First-principles data

| crystal | symmetry | system | functional | remark | result | experiment |
|---|---|---|---|---|---|---|
| Tl2MnF5·H2O | Cmcm | - | r2SCAN+U+rVV10 | - | rms vibrational amplitude of thallium along a single axis at T = 298 K 0.151 Å; rms vibrational amplitude of manganese along a single axis at T = 298 K 0.111 Å; rms vibrational amplitude of oxygen along a single axis at T = 298 K 0.164 Å; rms vibrational amplitude of hydrogen along a single axis at T = 298 K 0.193 Å; rms vibrational amplitude of fluorine along a single axis at T = 298 K 0.157 Å | - |
| K2MgH4 | I4/mmm | - | r2SCAN+rVV10 | - | heat of formation -0.37 eV per atom | - |
| BaAu₂GeSe₂S₂ | C2 | - | r2SCAN and r2SCAN+rVV10 | - | highest polar longitudinal optical phonon frequency 378 cm-1 | - |
| ramsdellite-type TiO₂(1 0 0) | - | - | r2SCAN meta-GGA | - | surface ionization potential 8.28 eV | TiO2 (phase not stated): surface ionisation energy = 7.3 eV |
| Rb₂CuNiCl₆ | P-3m1 | +1% (0001) biaxial strain | DFT (PBEsol) | doubtful | strain energy 0.527 meV per atom; average in-plane normal stress (+ tensile, − compressive) 0.420 GPa | - |
| ZnAl₂Te₄(100) on top of ZnSe(110) | - | - | r2SCAN+rVV10 with HSE06 band edges | - | valence-band offset (film minus the substrate) -0.04 eV; conduction-band offset (film minus the substrate) -0.19 eV | - |
| ZrTiAs | I4/mmm | at 10 GPa | r2SCAN meta-GGA | - | relative volume variation -5.937 % | - |
| Sr2EuV2O8 | R-3m | - | HSE06 hybrid DFT | - | theoretical E_g (direct) 1.65 eV | - |
| TaMo5 | Cmmm | - | r2SCAN meta-GGA | - | principal EFG component V_zz at the Ta site -2.04 ×10²¹ V/m²; tantalum electric field gradient (EFG) asymmetry parameter 0.14; absolute value of the nuclear quadrupole coupling constant of tantalum 156 MHz; position of the highest-frequency peak in the tantalum NQR spectrum 33.4 MHz | - |
| ScIr₃Si₇ | R-3c | n-type carriers | r2SCAN+SOC | The undoped crystal's own electrons and holes change the coefficient by 10 μV/K or more up to 10²⁰ per cm³ at 300 K, up to 10²¹ at 600 K and up to 10²¹ at 900 K, and the second set's often at heavier doping and lower temperature too. Those values hang on the overlap, and on giving electrons and holes the same relaxation time. HSE06 gives these bands no gap | peak thermoelectric power factor per relaxation time at 300 K 6.0 ×10¹⁰ W/(m K² s); peak thermoelectric power factor per relaxation time at 600 K 14 ×10¹⁰ W/(m K² s); peak thermoelectric power factor per relaxation time at 900 K 16 ×10¹⁰ W/(m K² s) | - |
| Mg₄Al₃ | C2/m | - | r2SCAN meta-GGA | - | average Bader volume of Mg 7.6 Å3; average Bader volume of Al 35.3 Å3 | - |
| Mn₄Ni₁₅Ga | P4/mmm | - | r2SCAN meta-GGA | - | DOS at E_F 0.46 per eV per atom | - |
| SrZnCmRuO6 | Pc | - | r2SCAN meta-GGA | - | conduction-band effective mass 3.90 m₀ | - |
| MnCr₂Te₄ | Fd-3m | - | r2SCAN+rVV10 | - | log-log slope of magnetic moment versus volume 0.36; inverse volume compressibility 58.2 GPa | - |
| Cu₂CdSiSeS₃ | Cm | substitutional F impurity at the S site (F(S)), Wyckoff site 4b, x = 0.36, y = 0.28, z = 0.23 | HSE06 hybrid DFT | - | transition level ε(0/+) measured from the VBM 1.91 eV; transition level ε(0/+) measured down from the CBM 0.18 eV; transition level ε(-/0) measured from the VBM 1.98 eV; transition level ε(-/0) measured down from the CBM 0.11 eV | - |
| YInCu₂Te₄ | P2/m | - | DFT (PBEsol) | - | lowest Γ-point phonon frequency excluding acoustic modes (imaginary reported as negative) 26.26 cm-1 | - |
| InAl₄P₂As₃ | Imm2 | - | r2SCAN meta-GGA | - | volume per atom 22.9 A^3/atom | - |
| GaSn₄Te₅ | Immm | - | r2SCAN+rVV10 | - | maximum ρλ over the transport axes 26.4 ×10⁻¹⁶ Ω m² | - |
| KNaTl2Br8 | I-4 | - | r2SCAN+rVV10 | - | ab-plane effective electron mass 0.41 m₀; electron m* (∥ c) 0.63 m₀ | - |
| FeGa₃ | P4₂/mnm | - | HSE06+D3 | - | lattice parameter a 6.121 Å; cell length c 6.346 Å | a = 6.266, c = 6.559 Å (Guinier X-ray powder diffraction) |
| diamond-cubic Ge | - | vanadium hopping between interstitial positions, +1 charge state, unpaired electrons: 4 | HSE06 hybrid DFT | - | 3D migration barrier 0.69 eV | - |
| CsRbPbF6 | P312 | - | r2SCAN meta-GGA | - | average Bader volume of Cs 38.1 Å3; average Bader volume of Rb 26.4 Å3; average Bader volume of Pb 13.2 Å3; average Bader volume of F 18.5 Å3 | - |
| Sr₂PtH₆(1 1 0) | Cmce | film 10.2 angstroms in thickness | r2SCAN meta-GGA | - | surface EA 1.76 eV | - |
| C14H10ClN3O3S | P-1 | - | r2SCAN+rVV10 | - | 2p orbital population per N atom (occupied states) 3.0; N 2p-band center vs. VBM (occupied states) -6.60 eV; 3p orbital population per S atom (occupied states) 4.4; S 3p-band center vs. VBM (occupied states) -1.14 eV; 3p orbital population per Cl atom (occupied states) 5.1; Cl 3p-band center vs. VBM (occupied states) -3.15 eV | - |